When HfTiGa4Al6 intermetallic (#121) is calculated with r2SCAN meta-GGA, the heat of formation is -0.2 eV atom⁻¹.
We ran r2SCAN meta-GGA on orthorhombic PdGe and found that its ω_max is 236 cm⁻¹, its average phonon wavenumber is 146 cm⁻¹, its θ_D (from mean phonon frequency) is 280 K, its largest phonon band gap is 0 cm⁻¹, its vibrational energy at 0 K is 27.1 meV atom⁻¹ and its specific isochoric heat capacity c_v at T = 298 K is 0.266 kJ/(kg K). When it is measured, the Debye temperature is 299 K (orthorhombic MnP-type, ceramic, calorimetric, low-temperature specific heat fit below 6 K).
We ran LDA+SOC on Ga2NSb (#26) ([100] axis strained uniaxially by +2.4%) and found that its DOS near E_F (about ±0.2 eV) is 0.167 states/eV per atom.
We ran r2SCAN meta-GGA on CoAlGe (P4/nmm) (remark: metallic, and in good metals electrons carry most of the heat) and found that its bulk/shear modulus ratio is 1.66, its longitudinal wave speed c_L is 6.20 km s⁻¹, its transverse sound velocity is 3.59 km s⁻¹, its Debye sound velocity v_D is 3.98 km s⁻¹, its Θ_D is 491 K and its minimum lattice thermal conductivity κ_min is 1.3 W/m-K.
When p-type conduction in barium yttrium rhodium oxide Ba3YRhO6 (#167) is calculated with HSE06 + spin-orbit coupling (remark: The holes are so heavy that they may hop rather than move in bands, which the calculation assumes), the thermoelectric power (TEP) at 900 K with doping of 1e+18 per cubic centimetre is 855 μV K⁻¹, the thermoelectric power (TEP) at 900 K with doping of 1e+19 per cubic centimetre is 656 μV K⁻¹, the thermoelectric power (TEP) at 900 K with doping of 1e+20 per cubic centimetre is 458 μV K⁻¹ and the thermoelectric power (TEP) at 900 K with doping of 1e+21 per cubic centimetre is 262 μV K⁻¹.
When the cesium zinc fluoride CsZn3F9 (#191) is calculated with HSE06 hybrid DFT, the theoretical band gap is 0.0 eV.
We ran HSE06 hybrid DFT on Mg3Pt2CuGa3 intermetallic (#189) and found that its heat of formation is -0.6 eV atom⁻¹.
We ran r2SCAN meta-GGA on Ni8IrPt2 (P-1) and found that its Ir local moment is 0.76 Bohr magnetons and its Pt local moment is 0.40 Bohr magnetons.
When Y2CuGe4O12 (#2) (300 K) is calculated with r2SCAN meta-GGA, the lattice thermal conductivity κ_L of an individual 100 nm crystallite along the a axis is 3.0 W/m-K, the grain-interior phonon thermal conductivity parallel to b at 100 nm grain size is 2.9 W/m-K and the phonon thermal conductivity in the c direction inside one 100 nm grain is 2.9 W/m-K.
When electron transport in potassium palladium sulfide K2PdS2 (#71) is calculated with r2SCAN + spin-orbit coupling (remark: The undoped crystal's own electrons and holes change the coefficient by 10 μV/K or more up to 10¹⁸ per cm³ at 900 K, and the second set's often at heavier doping and lower temperature too. Those values hang on the gap, and on giving electrons and holes the same relaxation time. r2SCAN usually makes a gap too narrow. HSE06 gives these bands a gap of 2.24 eV), the peak thermoelectric power factor per relaxation time at room temperature is 25 ×10¹⁰ W/(m K² s), the peak thermoelectric power factor per relaxation time at 600 K is 49 ×10¹⁰ W/(m K² s) and the peak thermoelectric power factor per relaxation time at 900 K is 69 ×10¹⁰ W/(m K² s).
We ran HSE06 + spin-orbit coupling on p-type conduction in tin iodide SnI2 (#12) and found that its peak thermoelectric power factor per relaxation time at room temperature is 7.1 ×10¹⁰ W/(m K² s), its peak thermoelectric power factor per relaxation time at 600 K is 16 ×10¹⁰ W/(m K² s) and its peak thermoelectric power factor per relaxation time at 900 K is 19 ×10¹⁰ W/(m K² s).
We ran r2SCAN+rVV10 shifted to the HSE06 gap on C30H14CuF8O4 (#2) and found that its long-wavelength limit of the optical refractive index n_∞ is 1.75, its ε_∞ is 3.06, its refractive index at 589 nm is 1.79, its long-wavelength Δn is 0.232, its Δn(589 nm) is 0.269 and its Abbe number is 23.
When Ba2HgO2Br2 (C2/m) is calculated with mBEEF, the heat of formation is -2.3 eV atom⁻¹.
We ran r2SCAN meta-GGA on BaPdAgAu intermetallic (#160) and found that its mean atomic volume is 26 Å³ per atom.
When Na2PbSnCl6 (R3) is calculated with HSE06+BSE, the E_b^exc of the direct-exciton ground state is 0.789 eV, the photon energy of the first optically allowed exciton resonance is 3.535 eV and the n(589 nm) with excitonic effects is 2.241.
We ran r2SCAN with HSE06 band edges on the point defect V_Se in magnesium zinc selenide MgZn4Se5 (#156) (Wyckoff 1a (0, 0, 0.13), at the chemical potential limit that most favors the defect) and found that its formation energy (charge +2, Fermi level at VBM) is -0.74 eV.
When the yttrium chromium nitride Y2CrN (#12) is calculated with r2SCAN meta-GGA, the mean atomic volume is 20 Å³ per atom.
We ran r2SCAN and r2SCAN+rVV10 on the platinum tin sulfide PtSn3S8 (#166) and found that its max. polar LO freq. is 343 cm⁻¹.
When the uranium iridium germanide UIrGe (#62) is calculated with r2SCAN meta-GGA, the U 6d orbital occupancy per atom is 2.8, the occupied U 6d band center relative to the Fermi level is -3.39 eV, the U 5f orbital occupancy per atom is 2.9, the occupied U 5f band center relative to the Fermi level is -0.99 eV, the Ir 5d orbital occupancy per atom is 7.8 and the occupied Ir 5d band center relative to the Fermi level is -3.25 eV.
When the cesium potassium zinc fluoride Cs2KZnF6 (#225) is calculated with r2SCAN meta-GGA, the Cs 5p orbital occupancy per atom is 5.9, the occupied Cs 5p band center relative to the Fermi level is -5.12 eV, the K 3p orbital occupancy per atom is 6.0, the occupied K 3p band center relative to the Fermi level is -10.30 eV, the Zn 3d orbital occupancy per atom is 9.7 and the occupied Zn 3d band center relative to the Fermi level is -4.58 eV.
We ran HSE06 hybrid DFT on the palladium phosphide PdP2 (#15) and found that its theoretical band gap is 1.0 eV. When PdP2 (C2/c) is measured, the band gap is 0.65 eV.
We ran r2SCAN meta-GGA on 6H-Ba3ErRu2O9 and found that its ab-plane effective electron mass is 6.6 m₀.
When a neutral Nb vacancy in Ta3Nb2W5 (P2/m) (40-atom cell, from the pure elements) is calculated with HSE06 hybrid DFT (remark: doubtful: it includes the strain energy of another functional's geometry), the defect formation energy is 4.0 eV.
We ran r2SCAN+rVV10 on amorphous Ge31As12Te47Se10 (remark: a learned potential made the glass) and found that its harmonic phonon specific heat at 500 K is 0.247 kJ/(kg K) and its harmonic phonon specific heat at 600 K is 0.249 kJ/(kg K).